Calculated properties

r²SCAN predicts that triclinic Fe₄Ge (#2) has a hull distance of 5 meV/atom, a cohesion energy of 4.57 eV per atom, a DOS(EF) of 0.39 per eV per atom, a band-structure Sommerfeld coefficient γ_band of 4.60 mJ/(mol K²) and a D_calc of 8.11 g/cm3.
PBEsol+DMFT gives NiTe2 (R-3m) a Sommerfeld parameter γ of 5.040 mJ/(mol K²). In the lab, NiTe2 (P-3m1) shows a Sommerfeld coefficient of 5.7 mJ/(mol K²) (at low temperatures, from the heat capacity, on a single crystal).
r²SCAN predicts that tetragonal Ag₂CuSbS₄ (#121) has a CV at 50 K of 75.2 J/(mol K), a CV at 100 K of 126.4 J/(mol K), a CV at 200 K of 172.0 J/(mol K), a CV at 298 K of 185.6 J/(mol K), a CV at 600 K of 196.0 J/(mol K) and a CV at 1000 K of 198.4 J/(mol K).
r2SCAN+rVV10 gives orthorhombic Ba₃InGa (#63) a hull distance of 78 meV/atom, a cohesion energy of 2.86 eV per atom, a DOS(EF) of 0.42 per eV per atom, a band-structure Sommerfeld coefficient γ_band of 4.95 mJ/(mol K²) and a D_calc of 4.76 g/cm3.
r2SCAN+rVV10 gives CoPdTe4 (P2/m) a hull distance of 8 meV/atom, a cohesion energy of 3.51 eV per atom, a DOS(EF) of 0.34 per eV per atom, a band-structure Sommerfeld coefficient γ_band of 4.86 mJ/(mol K²), a D_calc of 7.94 g/cm3 and a SOC-corrected formation energy of -0.262 eV per atom.
PBEsol+DMFT gives the (110) surface of Zr2TaFe (P4mm) (6.6 Å film) a Sommerfeld parameter γ of 11.560 mJ/(mol K²).
r²SCAN gives TiPt (P21/m) a hull distance of 0.0 meV/atom, a cohesion energy of 6.19 eV per atom, a DOS(EF) of 0.62 per eV per atom, a band-structure Sommerfeld coefficient γ_band of 2.94 mJ/(mol K²), a D_calc of 13 g/cm3 and a SOC-corrected formation energy of -0.999 eV per atom.
r²SCAN predicts that TiVN2 (P4/mmm) has a mass-specific heat capacity at 300 K of 0.599 J/g·K and a Cel of 1.2 J/(mol K).
r²SCAN predicts that rhombohedral Zr₈C₃ON₄ (#166) has a hull distance of 20 meV/atom, a cohesion energy of 7.39 eV per atom, a DOS(EF) of 0.27 per eV per atom, a band-structure Sommerfeld coefficient γ_band of 10.1 mJ/(mol K²) and a D_calc of 6.98 g/cm3.
r²SCAN gives tetragonal Ag₅Au₄ (#139) a hull distance of 9 meV/atom, a cohesion energy of 3.18 eV per atom, a DOS(EF) of 0.26 per eV per atom, a band-structure Sommerfeld coefficient γ_band of 5.58 mJ/(mol K²), a D_calc of 14.1 g/cm3 and a SOC-corrected formation energy of -0.063 eV per atom.
r²SCAN gives orthorhombic TiCo₂B₄ (#71) a hull distance of 60 meV/atom, a cohesion energy of 6.14 eV per atom, a DOS(EF) of 0.35 per eV per atom, a band-structure Sommerfeld coefficient γ_band of 5.81 mJ/(mol K²) and a D_calc of 6.18 g/cm3.
r2SCAN+rVV10 gives triclinic iridium ditelluride (IrTe2) a hull distance of 32 meV/atom, a cohesion energy of 4.51 eV per atom, a DOS(EF) of 0.29 per eV per atom, a band-structure Sommerfeld coefficient γ_band of 2.07 mJ/(mol K²), a D_calc of 10.17 g/cm3 and a SOC-corrected formation energy of -0.298 eV per atom. Experiment gives IrTe2 (C2/m) a Sommerfeld coefficient of 1.8 mJ/(mol K²) (at low temperatures, from the heat capacity, on a polycrystal). Experiment gives IrTe2 (P-3m1) a density of 10.3 g/cm³ (X-ray density).